* tetragonal TaPtAl (No. 107): HSE06 calculated bandgap 0.0 eV
* orthorhombic HfPdAu (No. 65): r²SCAN calculated bandgap 0.0 eV
* GaInPAs (Pmm2): HSE06 calculated bandgap 1.1 eV
* rock-salt rubidium chloride: HSEsol calculated bandgap 6.2 eV [experiment: band gap 8.3 eV]
* triclinic Mg₂S₂Cl₃ (No. 2): HSE06 calculated bandgap 3.2 eV
* BiSe (Fm-3m): r²SCAN calculated bandgap 0.0 eV
* tetragonal KSrBi (No. 129): HSE06 calculated bandgap 1.2 eV
* monoclinic K₃Ba₂UTe₆ (No. 12): r2SCAN+rVV10 calculated bandgap 0.9 eV
* orthorhombic LaInGa (No. 74): r²SCAN calculated bandgap 0.0 eV
* Na2InBiBr6 (R3): LDA (VWN) calculated bandgap 2.2 eV
* triclinic lanthanum hypophosphite (No. 2): r²SCAN calculated bandgap 5.5 eV
* triclinic Tb₆IrI₁₀ (No. 2): HSE06 (remark: 4f levels left out) calculated bandgap 0.5 eV
* orthorhombic W₂Co₃Ag₃ (No. 38), [100]–[001] shear strain: +1.5%: LDA calculated bandgap 0.0 eV
* monoclinic K₅CaTaP₄ (No. 9): HSE06 calculated bandgap 2.0 eV
* orthorhombic Cs₂LiLa(BO₃)₂ (No. 57): HSE06 calculated bandgap 6.1 eV
* orthorhombic Ta₆NbWC₄N₄ (No. 42), uniaxially strained by +2% along [010], zero transverse strain: HSE06 calculated bandgap 0.0 eV
* monoclinic BiPtAlSe₄ (No. 12): r2SCAN+rVV10 calculated bandgap 1.3 eV
* GeTiO3 (P4mm), on the lattice of GeZrO3: HLE17 calculated bandgap 1.9 eV
* SrCd5 (P6/mmm): HSE06 calculated bandgap 0.0 eV
* rhombohedral bismuth telluride (No. 166), under 2 GPa: PBEsol calculated bandgap 0.0 eV [experiment: Bi2Te3 (rhombohedral tetradymite, R-3m) at ambient pressure: band gap 0.13 eV (earlier experiments)]
* Pb3CdS4 (Pmn21): r²SCAN calculated bandgap 0.6 eV
* KCd2InTe4 (I-42m): MS1 calculated bandgap 0.9 eV
* monoclinic Tl₂ScF₅ (No. 15): HSE06 calculated bandgap 5.0 eV
* monoclinic C₁₂H₁₂Cl₂GaN (No. 4): r2SCAN+rVV10 calculated bandgap 3.2 eV
* C14H12CuN4O4 (P21/c): HSE06 calculated bandgap 3.9 eV
* trigonal CaZrSeO₆ (No. 149): HSE06 calculated bandgap 3.9 eV
* monoclinic Ti₃V₂C₅ (No. 12), (010) facet, d_slab = 4.2 Å: HSE06 calculated bandgap 0.0 eV
* orthorhombic perovskite potassium calcium fluoride: HSE06 calculated bandgap 9.0 eV [experiment: band gap 10.86 eV]
* queitite (Pb₄Zn₂Si₃O₁₁(SO₄)): r²SCAN calculated bandgap 4.0 eV
* Tl6MgBr8 (Fm-3m): HSE06 calculated bandgap 3.0 eV
* tetragonal Ti₂Tl (No. 139): HISS calculated bandgap 0.0 eV
* RbKSb2F8 (C2): HSE06 calculated bandgap 5.7 eV